Reported measurements

composition	volume of the unit cell (experimental)
MgSiO3 (tetragonal garnet, I41/a, Z = 32, powder X-ray diffraction)	1500 Å³, or 9.38 Å³ per atom
K2PdBr6 (K2PtCl6 type, cubic, Fm-3m, 36 atoms per cell)	1083 Å³, or 30.09 Å³ per atom
RbH (NaCl type (B1), Fm-3m, 8 atoms per cell)	220.3 Å³, or 27.54 Å³ per atom
KLi6BiO6 (R-3m, hexagonal axes, Z = 3, experiment)	447.4 Å³, or 10.65 Å³ per atom
H8C4N2O (P21/c, 60 atoms per cell, 298 K, diffraction)	503.5 Å³, or 8.39 Å³ per atom
Ni7Te6Cl2O18 (R-3, hexagonal axes, 99 atoms per cell, 293 K, diffraction)	1448 Å³, or 14.63 Å³ per atom
UB2C (Pmma, Z = 2, powder diffraction)	87.17 Å³, or 10.90 Å³ per atom
BiCuSO (tetragonal ZrCuSiAs type, P4/nmm, Z = 2, 300 K, powder XRD)	128.1 Å³, or 16.01 Å³ per atom